Calculated properties

HSE run on orthorhombic Lu₂Mo₃O₁₂, niobium atom occupying a molybdenum lattice site (Nb_Mo), 8d: 0.14, 0.39, 0.38 finished: transition level above valence band (+2/+1) = 1.22 eV, transition level below conduction band (+2/+1) = 4.26 eV, transition level above valence band (+1/-1) = 1.70 eV, transition level below conduction band (+1/-1) = 3.78 eV
r²SCAN run on NdPt₄Ge₁₂ (space group Im-3) finished: interband ε2 (3 eV) = 21, interband ε2 (5 eV) = 9.0
PET-MAD-S 1.6 (machine-learned potential) run on TaNbGe2Si2 (space group Amm2) finished: shear modulus (Hill average) = 132.2 GPa, Young's modulus (Hill average) = 305.9 GPa, Poisson's ratio (Hill average) = 0.156, longitudinal speed of sound in a polycrystal = 6.142 km/s, transverse speed of sound in a polycrystal = 3.920 km/s, elastic Debye temperature = 516.8 K
r2SCAN+rVV10 run on LiSCN (space group Pnma) finished: calculated band gap = 3.82 eV
r²SCAN run on Bi₂ZnF₁₁ (space group Ibam) finished: volume = 14.8 Å³/atom
r2SCAN+rVV10 run on CsLi₂BiI₆ (space group R-3) finished: formation energy = -1.09 eV/atom
HSE run on NaAgS (space group P-6m2) finished: calculated smallest direct gap = 0.887 eV
r2SCAN+rVV10 run on CsCeCdSe₃ (space group Cmcm), T/K = 300 finished: median free path (heat carriers) = 11 nm, median speed (heat carriers) = 1.3 km/s, median lifetime (heat carriers) = 9.4 ps
HSE run on Na₄PbO₄ (space group Cmcm) finished: calculated least direct gap = 2.88 eV, calculated band gap with spin-orbit coupling = 2.89 eV
r²SCAN run on Mg₃SnSe₂Te₂ (space group R3m) finished: volume = 25.0 Å³/atom
HISS run on Pt₆AuMn (space group Fm-3m) (remark: not the ground state) finished: spin polarisation near the Fermi level = -18.65 %, largest spin moment on one atom = 4.523 μB
the study of a defect (r2SCAN, against HSE06's band edges, with one trapped carrier's self-interaction removed) run on Cd2ZnS3 (space group Imm2), P on S's site finished: defect's formation energy in mid-gap, under the growth that favours it = 0.97 eV
GGA-PBEsol run on (100)-oriented AgPSe surface (space group Pnma), d_slab = 18.4 Å finished: work function = 4.56 eV
r2SCAN+U and HSE06 run on Li6FeCl8 (space group I4/mmm) finished: strongest infrared line = 193 cm-1, strongest infrared line's intensity = 2819 km/mol, total infrared intensity = 4609 km/mol, highest polar longitudinal frequency = 374 cm-1
PBEsol+SOC run on NbIr (space group P4/mmm) finished: formation energy = -0.53 eV/atom
r2SCAN+rVV10 run on Sr(PF₆)₂ (space group P-4m2) finished: bulk over shear modulus = 2.85, longitudinal sound speed = 2.90 km/s, transverse sound speed = 1.42 km/s, mean sound speed = 1.59 km/s, Debye temperature = 199 K, minimum lattice thermal conductivity = 0.56 W/(m K)
r2SCAN + SOC run on La₂MoO₆ (space group I-42m), electrons in the conduction band finished: Seebeck coefficient at 300 K (doping 1e+18 per cm³) = -780 μV/K, Seebeck coefficient at 300 K (doping 1e+19 per cm³) = -582 μV/K, Seebeck coefficient at 300 K (doping 1e+20 per cm³) = -384 μV/K, Seebeck coefficient at 300 K (doping 1e+21 per cm³) = -189 μV/K
r²SCAN run on VPt3 (space group Pm-3m), at 3 GPa finished: net magnetic moment = 0.33 μB/atom; vs lab value: VPt3 (Pm-3m) at ambient pressure: saturation moment per atom 0.025 μB (4.2 K, high-field magnetization to 150 kOe)
r²SCAN run on SrCoO₆I (space group P312) (remark: without LO-TO splitting) finished: highest zone-center phonon frequency = 708 cm-1
HSE06 + SOC run on Na₂ZrSe₃ (space group C2/m), electrons in the conduction band finished: highest power factor over relaxation time (300 K) = 14 ×10¹⁰ W/(m K² s), highest power factor over relaxation time (600 K) = 31 ×10¹⁰ W/(m K² s), highest power factor over relaxation time (900 K) = 39 ×10¹⁰ W/(m K² s)
r²SCAN run on (011)-oriented TiTa₂C₃ surface (space group Immm), terminated by half a layer of Ti over C finished: tensile surface stress averaged over directions = -0.1 N/m
r²SCAN run on Bi₂Sn₂Se₅ (space group P-3m1) finished: r2SCAN gap without the coupling = 0.46 eV
r²SCAN run on TiW5 (space group Cmmm) finished: unscreened plasma energy of free electrons = 6.28 eV, least unscreened plasma energy over polarisations = 6.08 eV, lowest plasmon = 15.76 eV, plasmonic quality −ε1/ε2 at 633 nm = 0.05, sunlight absorbed by an opaque piece = 37 %, daylight through a 10 nm film = 20 %
MS-B86bl run on Sr₂PtAl (space group R3m) (remark: doubtful: it includes the strain energy of another functional's geometry) finished: formation energy = -0.62 eV/atom
HSE run on (001)-oriented SnGe₃ surface (space group Cmcm), 4.2 Å layer with hydrogen surface passivation finished: surface electron affinity = 2.92 eV
r2SCAN+rVV10 run on C₁₅H₁₃Br₄NO₄ (space group P-1) finished: energy above hull = 309 meV/atom, cohesive energy = 4.72 eV/atom, density = 2.27 g/cm³
r²SCAN run on AgCd2AlO4 (space group I-42m), Zn substituting for Cd, 1 in 8 finished: lattice constant a = 5.085 Å, lattice constant c = 8.649 Å, mean distance from the doped site to its 4 nearest neighbours = 1.981 Å, change in volume per atom = -2.406 %
HSE06 + SOC run on Ba₃ThSe₇ (space group Imm2) finished: undoped Seebeck coefficient (900 K) = -855 μV/K
r2SCAN + SOC run on TlPb₂BrF₄ (space group P4/mmm) finished: valence spin splitting = 0.00 meV, valence spin splitting coefficient α = 0.00 eV Å, conduction spin splitting = 0.00 meV, conduction spin splitting coefficient α = 0.00 eV Å
BEEF-vdW run on In₆PAs₂Sb₃ (space group Cm), neutral arsenic-site vacancy (V_As) (site 2 of 2), calculated in a cell of 24 atoms finished: calculated gap between filled and empty levels = 0.000 eV
r²SCAN run on In4BP5 (space group I-4m2), on the lattice of Ga4BP5 finished: density of states within about 0.2 eV of the Fermi level = 0.031 states/eV per atom
r2SCAN+rVV10 run on SrMn₂Sb₂ (space group P-3m1), neutral manganese-site vacancy (V_Mn), Mn-rich limit finished: formation energy = 1.32 eV